Compound  Symmetry  System  Method  Result  experimental value
MgMoN2(10-10)/InGa3N4(010) [wurtzite (11-20)] interface  -  -  r2SCAN+rVV10  separation work 1.45 J/m^2; shortest interfacial contact distance 1.95 Å; potential step due to the interface dipole -0.722 eV  -
Ca2GaNbO6  P21/c  at 300 K  r2SCAN meta-GGA  heat-carrier mean free path (median) 24 nm; median vg of heat-carrying phonons 3.8 km/s; τ_median of heat-conducting phonons 6.1 ps  -
Sc2Rh5SnB2 (scandium rhodium tin boride)  #127  -  r2SCAN meta-GGA  absorption cross section per unit volume of a small sphere in water from 400 to 700 nm 14 μm²/μm³; absorption cross section per unit volume of a small sphere in water from 700 to 1350 nm 5.1 μm²/μm³  -
intermetallic Ni2Cu  #164  (0001) biaxial strain, ε = -0.75%  DFT (PBEsol)  average volume per atom 10.5 Å³/atom  -
Ge2La6MnS14  #143  -  r2SCAN meta-GGA  largest on-site spin moment (sphere-integrated) 4.33 Bohr magnetons  -
LiLuO2  I41/amd  -  HSE06 hybrid DFT  static dielectric constant ε0 22.5  -
CsRbFe2Cl8 (cesium rubidium iron chloride)  #12  -  r2SCAN+U+rVV10 shifted to the HSE06 gap  real part of the refractive index for E ∥ a at 589 nm 1.72; index of refraction along b at a wavelength of 589 nm 1.74; index of refraction for c-polarized light (589 nm) 1.75  -
Ba2OTe  #129  point defect O_Te  r2SCAN+rVV10 with HSE06 band edges  (+/0) donor level above the valence band 0.30 eV; (+/0) donor level below the conduction band 2.30 eV  -
Ca2HfIr4Ge3 (calcium hafnium iridium germanide)  #115  -  r2SCAN meta-GGA  bare Drude plasma energy 3.06 eV; smallest principal Drude plasma energy ħω_p 2.06 eV; first (lowest) plasmon energy 17.33 eV; solar absorptance at zero transmittance 51 %; visible transmittance T_vis at a film thickness of 10 nm 32 %; hyperbolic bandwidth 0.00 eV  -
O8RbTe2Y  #15  -  r2SCAN meta-GGA  formation enthalpy -1.86 eV per atom  -
KCaCrCl6 (potassium calcium chromium chloride)  #163  -  r2SCAN+U+rVV10  computed electronic band gap 3.05 eV  -
WCuSi  Cmcm  -  r2SCAN meta-GGA  total magnetic moment per atom 0.00 μB per atom  -
InAlSb2  I-42d  Ce on In's site, in the growth that favours it most  r2SCAN+rVV10 with HSE06 band edges  ΔHf (EF = E_VBM + Eg/2) 2.24 eV  -
intermetallic YRuIn  #11  -  r2SCAN meta-GGA  free-carrier plasma frequency 2.71 eV; RMS Fermi velocity 3.03 ×10⁵ m/s; electrical resistivity times electron MFP 22.1 ×10⁻¹⁶ Ω m²; smallest intraband plasma frequency 2.35 eV; ωp,max 3.06 eV; product of bulk resistivity and mean free path (ρ0λ) along the optimal axis 17.1 ×10⁻¹⁶ Ω m²  -
CoO4Sb2  #84  -  HSE06 hybrid DFT  maximum absolute local magnetic moment on Co (atomic-sphere integration) 2.62 Bohr magnetons  CoO4Sb2 (P42/mbc): ordered moment 3.73 μB (for Co, neutron powder diffraction)
Ag2HgS2Se2Sn  #5  -  r2SCAN+rVV10  formation enthalpy -0.28 eV per atom  -
La2BiAl3O9 (lanthanum bismuth aluminum oxide)  #165  -  BEEF-vdW  formation enthalpy -2.91 eV per atom  -
intermetallic Ti3Fe5  #123  -  r2SCAN meta-GGA  Ti 3d electron count per atom (filled states) 2.9; occupied Ti 3d band centre relative to EF -1.86 eV; Fe 3d electron count per atom (filled states) 6.8; occupied Fe 3d band centre relative to EF -2.20 eV  -
Cu2CdGeTe2S2  C2  -  r2SCAN meta-GGA  G 25.6 GPa; E-modulus 67.5 GPa; Poisson's ratio ν 0.32; density 5.48 g/cm3; bulk modulus under hydrostatic loading 62.3 GPa; universal anisotropy index A^U 0.85  -
CaScSe2 (calcium scandium selenide)  #166  -  r2SCAN meta-GGA  interband contribution to ε2 at 0.5 eV 0.89; interband contribution to ε2 at 0.75 eV 0.53; interband contribution to ε2 at 1 eV 0.66; interband contribution to ε2 at 1.25 eV 7.0; interband contribution to ε2 at 1.5 eV 4.0; interband contribution to ε2 at 2 eV 1.9  -
TaCl4 (tantalum chloride)  #12  evaluated at temperature T = 300 K  r2SCAN+rVV10  median phonon group velocity (heat-carrying modes, minimum-κ direction) 1.0 km/s; median relaxation time of heat-carrying phonons along the lowest-κ direction 11 ps  -
GeS2Se2Sr2  #40  mobile electrons  r2SCAN + spin-orbit coupling  thermoelectric power (TEP) at 900 K with doping of 1e+18 per cubic centimetre -564 uV/K; thermoelectric power (TEP) at 900 K with doping of 1e+19 per cubic centimetre -367 uV/K; thermoelectric power (TEP) at 900 K with doping of 1e+20 per cubic centimetre -181 uV/K; thermoelectric power (TEP) at 900 K with doping of 1e+21 per cubic centimetre -44 uV/K  -
NaLuO2 (sodium lutetium oxide)  #166  -  r2SCAN meta-GGA  energy offset between the first and second valence bands 0.00 eV  -
layered LiNbO2  -  holes  HSE06 + spin-orbit coupling  thermoelectric power (TEP) at 900 K with doping of 1e+18 per cubic centimetre 611 uV/K; thermoelectric power (TEP) at 900 K with doping of 1e+19 per cubic centimetre 414 uV/K; thermoelectric power (TEP) at 900 K with doping of 1e+20 per cubic centimetre 224 uV/K; thermoelectric power (TEP) at 900 K with doping of 1e+21 per cubic centimetre 91 uV/K  -
Pt2Te3 (platinum telluride)  #166  -  PBEsol + spin-orbit coupling  ħω_ph at 50% of cumulative ρ(77 K) 10 meV  -
ScPdPt2  P4/mmm  -  PBEsol + spin-orbit coupling  SC transition temperature (mu star = 0.10) 0.00 K; SC transition temperature (mu star = 0.16) 0.00 K  -
intermetallic Ti4Co3Pd  #166  -  r2SCAN meta-GGA  logarithmic volume derivative of the magnetic moment 2.27; bulk modulus under hydrostatic loading 156 GPa  -
AlBBaF2O3  #190  mobile electrons  HSE06 + spin-orbit coupling  thermoelectric power (TEP) at 300 K with doping of 1e+18 per cubic centimetre -392 uV/K; thermoelectric power (TEP) at 300 K with doping of 1e+19 per cubic centimetre -202 uV/K; thermoelectric power (TEP) at 300 K with doping of 1e+20 per cubic centimetre -60 uV/K  -
AsO8VY2  #119  -  r2SCAN meta-GGA  hull distance 0.0 meV/atom; cohesive energy per atom 6.17 eV per atom; density 4.52 g/cm3  -
TbIrSi (terbium iridium silicide)  #62  -  r2SCAN meta-GGA  free-carrier plasma frequency 2.81 eV; RMS Fermi velocity 3.95 ×10⁵ m/s; electrical resistivity times electron MFP 25.9 ×10⁻¹⁶ Ω m²; smallest intraband plasma frequency 2.43 eV; ωp,max 3.21 eV; product of bulk resistivity and mean free path (ρ0λ) along the optimal axis 19.5 ×10⁻¹⁶ Ω m²  -
BiMnSe2I  C2/m  -  r2SCAN+rVV10  conduction-band density-of-states effective mass 1.0 m₀; NC (300 K) 2.5e+19 cm^-3; energy distance to the next-lowest conduction band with the same spin orientation 0.22 eV; effective mass of holes 0.92 m₀; hole density-of-states effective mass 2.3 m₀; effective valence band density of states (300 K) 8.6e+19 cm^-3  -
P2S8Yb3  #164  -  r2SCAN+rVV10  real dielectric function ε1(633 nm) 4.6; optical dielectric constant (imaginary part, 633 nm) 1.8  -